Simulation summary

Within PBEsol, V3Mo3Ge2Si in P-62m is found to have an elastic constant C33 of 292.8 GPa, an elastic constant C44 of 97.16 GPa, a Poisson's ratio (Hill average) of 0.318, a longitudinal speed of sound in a polycrystal of 6.493 km/s, a transverse speed of sound in a polycrystal of 3.357 km/s and an elastic Debye temperature of 462.6 K.
NaCl-type CsH was studied in BLYP, where its elastic constant C33 equals 17.0 GPa, its elastic constant C44 equals 6.1 GPa and its elastic constant C66 equals 6.1 GPa.
MnPd$_8$ in I4/mmm, No. 139 was studied in r2SCAN, where its elastic constant C33 equals 219.2 GPa, its elastic constant C44 equals 92.11 GPa, its Poisson's ratio (Hill average) equals 0.339, its longitudinal speed of sound in a polycrystal equals 4.794 km/s, its transverse speed of sound in a polycrystal equals 2.365 km/s and its elastic Debye temperature equals 321.2 K.
BaRa$_2$Sc$_3$Si$_3$H$_3$ in R3, No. 146 was studied in r2SCAN, where its elastic constant C33 equals 35.42 GPa, its elastic constant C44 equals 25.21 GPa, its Poisson's ratio (Hill average) equals 0.288, its longitudinal speed of sound in a polycrystal equals 3.784 km/s, its transverse speed of sound in a polycrystal equals 2.066 km/s and its elastic Debye temperature equals 233.4 K.
HfZrNbTe6 in P3m1 was studied in rVV10, where its elastic constant C33 equals 44.45 GPa, its elastic constant C44 equals 16.65 GPa and its Poisson's ratio (Hill average) equals 0.231.
Ba$_2$SrHf$_2$O$_7$ in I4/mmm, No. 139 was studied in PBEsol, where its elastic constant C33 equals 238.2 GPa, its elastic constant C44 equals 53.20 GPa, its Poisson's ratio (Hill average) equals 0.271, its longitudinal speed of sound in a polycrystal equals 5.563 km/s, its transverse speed of sound in a polycrystal equals 3.116 km/s and its elastic Debye temperature equals 416.1 K.
C15 CaAl2 in Fd-3m was studied in r2SCAN, where its elastic constant C33 equals 125 GPa, its elastic constant C44 equals 45.2 GPa and its elastic constant C66 equals 45.2 GPa.
Mg$_5$RhZn in P4/mmm, No. 123 was studied in PBEsol, where its elastic constant C33 equals 67.20 GPa, its elastic constant C44 equals 35.37 GPa, its Poisson's ratio (Hill average) equals 0.291, its longitudinal speed of sound in a polycrystal equals 5.055 km/s, its transverse speed of sound in a polycrystal equals 2.744 km/s and its elastic Debye temperature equals 339.2 K.
Within r2SCAN, diaspore (AlO(OH)) is found to have an elastic constant C33 of 256 GPa, an elastic constant C44 of 99.6 GPa and an elastic constant C66 of 132 GPa.
YbAgGe in P$\bar{6}$2m, No. 189 was studied in revPBE, where its elastic constant C33 equals 84.2 GPa, its elastic constant C44 equals 43.9 GPa and its elastic constant C66 equals 26.5 GPa. When it is measured, the C33 is 39.7 GPa (hexagonal, single crystal, 4.2 K, zero field, ultrasonic phase comparison), the C44 is 34.4 GPa (hexagonal, single crystal, 4.2 K, zero field, ultrasonic phase comparison) and the C66 is 25 GPa (single crystal, 4.2 K, zero magnetic field, ultrasonic phase comparison).
Within HSE03, W$_2$GeC in P6$_3$/mmc, No. 194 is found to have an elastic constant C33 of 361.9 GPa, an elastic constant C44 of 118.2 GPa, a Poisson's ratio (Hill average) of 0.346, a longitudinal speed of sound in a polycrystal of 5.149 km/s, a transverse speed of sound in a polycrystal of 2.498 km/s and an elastic Debye temperature of 353.6 K.
Within PBEsol, ordered Mo$_{0.5}$W$_{1.5}$Ta in P$\bar{3}$m1, No. 164 is found to have an elastic constant C33 of 419.1 GPa, an elastic constant C44 of 133.4 GPa, a Drude plasma energy (mean over directions) of 7.371 eV, a Drude plasma energy (in the basal plane) of 7.377 eV, a Drude plasma energy (along c) of 7.358 eV and a resistivity times mean free path, ρλ (mean over directions) of 8.428 10⁻¹⁶ Ω m².
BiAlF$_6$ in R$\bar{3}$, No. 148 was studied in PBEsol, where its elastic constant C33 equals 58.86 GPa, its elastic constant C44 equals 37.02 GPa, its Poisson's ratio (Hill average) equals -0.024, its longitudinal speed of sound in a polycrystal equals 2.929 km/s, its transverse speed of sound in a polycrystal equals 2.095 km/s and its elastic Debye temperature equals 276.0 K.
Within B3LYP+SOC, Rb$_2$CdF$_2$Br$_2$ in I4/mmm, No. 139 is found to have an elastic constant C33 of 18.19 GPa, an elastic constant C44 of 4.93 GPa, a Poisson's ratio (Hill average) of 0.261, a longitudinal speed of sound in a polycrystal of 2.640 km/s, a transverse speed of sound in a polycrystal of 1.501 km/s and an elastic Debye temperature of 164.4 K.
Within PBEsol, Ba$_2$InO$_4$ in I4/mmm, No. 139 is found to have an elastic constant C33 of 163.7 GPa, an elastic constant C44 of 38.79 GPa, a Poisson's ratio (Hill average) of 0.299, a longitudinal speed of sound in a polycrystal of 4.827 km/s, a transverse speed of sound in a polycrystal of 2.586 km/s and an elastic Debye temperature of 336.9 K.
ScCoH$_6$ in R$\bar{3}$m, No. 166 was studied in PBEsol, where its elastic constant C33 equals 159.9 GPa, its elastic constant C44 equals 41.83 GPa, its Poisson's ratio (Hill average) equals 0.263, its longitudinal speed of sound in a polycrystal equals 6.874 km/s, its transverse speed of sound in a polycrystal equals 3.896 km/s and its elastic Debye temperature equals 702.4 K.
MgO was studied in vdW-DF2, where its elastic constant C33 equals 255 GPa, its elastic constant C44 equals 146 GPa and its elastic constant C66 equals 146 GPa. In the lab, MgO (Fm-3m) shows a C44 of 148 GPa (single crystal, 298 K, adiabatic).
Ti$_6$ZnSn$_2$ in P$\bar{6}$2m, No. 189 was studied in PBEsol, where its elastic constant C33 equals 137.3 GPa, its elastic constant C44 equals 78.55 GPa, its Poisson's ratio (Hill average) equals 0.299, its longitudinal speed of sound in a polycrystal equals 5.619 km/s, its transverse speed of sound in a polycrystal equals 3.007 km/s and its elastic Debye temperature equals 384.4 K.
Within r2SCAN, hexagonal close-packed Os is found to have an elastic constant C33 of 891 GPa and an elastic constant C66 of 274 GPa. Experiment gives it a C33 of 819.9 GPa (single crystal, 300 K) and a C66 of 268 GPa (single crystal).
Within PBEsol, W$_4$TiN$_5$ in P$\bar{6}$m2, No. 187 is found to have an elastic constant C33 of 756.7 GPa, an elastic constant C44 of 152.5 GPa, a Poisson's ratio (Hill average) of 0.276, a longitudinal speed of sound in a polycrystal of 6.726 km/s, a transverse speed of sound in a polycrystal of 3.743 km/s and an elastic Debye temperature of 577.4 K.
pyrochlore Y$_2$Ti$_2$O$_7$ in Fd$\bar{3}$m, No. 227 was studied in HSE06+D3, where its elastic constant C33 equals 384 GPa, its elastic constant C44 equals 114 GPa and its elastic constant C66 equals 114 GPa. In the lab, it shows a C44 of 97.2 GPa (at room temperature, by resonant ultrasound spectroscopy, on a single crystal).
Within PBEsol, MoN in P63/mmc is found to have an elastic constant C33 of 807.7 GPa, an elastic constant C44 of 237.0 GPa, a Poisson's ratio (Hill average) of 0.252, a longitudinal speed of sound in a polycrystal of 8.595 km/s, a transverse speed of sound in a polycrystal of 4.949 km/s and an elastic Debye temperature of 763.9 K.
Ca2ZnSeO6 in R3 (on the lattice of Ca2ZnWO6) was studied in PBEsol, where its elastic constant C33 equals 50.16 GPa, its elastic constant C44 equals 25.27 GPa, its Poisson's ratio (Hill average) equals 0.279, its longitudinal speed of sound in a polycrystal equals 4.487 km/s, its transverse speed of sound in a polycrystal equals 2.485 km/s and its elastic Debye temperature equals 361.4 K.
perovskite KNiF$_3$ in Pm$\bar{3}$m, No. 221 was studied in BEEF-vdW, where its elastic constant C33 equals 124 GPa, its elastic constant C44 equals 34.9 GPa and its elastic constant C66 equals 34.9 GPa.
Within optB86b-vdW, A15 V3Si in Pm-3n is found to have an elastic constant C33 of 239 GPa, an elastic constant C44 of 67.3 GPa and an elastic constant C66 of 67.3 GPa. In the lab, it shows a C44 of 81 GPa (300 K).
Within PBEsol, chalcopyrite CuAlS$_2$ in I$\bar{4}$2d, No. 122 is found to have an elastic constant C33 of 122.6 GPa, an elastic constant C44 of 48.76 GPa, a Poisson's ratio (Hill average) of 0.327, a longitudinal speed of sound in a polycrystal of 6.246 km/s, a transverse speed of sound in a polycrystal of 3.167 km/s and an elastic Debye temperature of 401.9 K.
bcc Ta was studied in AM05, where its elastic constant C33 equals 283 GPa, its elastic constant C44 equals 79.1 GPa and its elastic constant C66 equals 79.1 GPa. In experiments on it, the C44 is 82 GPa (single crystal, 300 K).
BeO in P42/mnm was studied in r2SCAN, where its elastic constant C33 equals 482.4 GPa, its elastic constant C44 equals 139.0 GPa, its Poisson's ratio (Hill average) equals 0.229, its longitudinal speed of sound in a polycrystal equals 11.62 km/s, its transverse speed of sound in a polycrystal equals 6.894 km/s and its elastic Debye temperature equals 1180 K. Experimentally, BeO (P63mc) has a Poisson's ratio of 0.201 (isotropic average of measured elastic constants), a longitudinal speed of sound of 11636 m/s (ceramic, 99.5% pure, density 2.86 g/cm3, goniometric acoustic velocity), a transverse speed of sound of 7.41 km/s (298 K) and a Debye temperature of 1173 K.
Within HSE06, Sc$_4$InSnC$_2$ in P$\bar{6}$m2, No. 187 is found to have an elastic constant C33 of 217.7 GPa, an elastic constant C44 of 59.95 GPa, a Poisson's ratio (Hill average) of 0.210, a longitudinal speed of sound in a polycrystal of 6.202 km/s, a transverse speed of sound in a polycrystal of 3.757 km/s and an elastic Debye temperature of 468.8 K.
LuFeSi in P4/nmm was studied in r2SCAN, where its elastic constant C33 equals 161.5 GPa, its elastic constant C44 equals 54.56 GPa, its Poisson's ratio (Hill average) equals 0.246, its longitudinal speed of sound in a polycrystal equals 4.953 km/s, its transverse speed of sound in a polycrystal equals 2.875 km/s and its elastic Debye temperature equals 373.2 K.
Within AM05, rock-salt CaTe is found to have an elastic constant C33 of 86.8 GPa, an elastic constant C44 of 18.6 GPa and an elastic constant C66 of 18.6 GPa.
Within PBEsol, CuSnP$_2$ in I$\bar{4}$2d, No. 122 is found to have an elastic constant C33 of 107.0 GPa, an elastic constant C44 of 28.73 GPa and a Poisson's ratio (Hill average) of 0.394.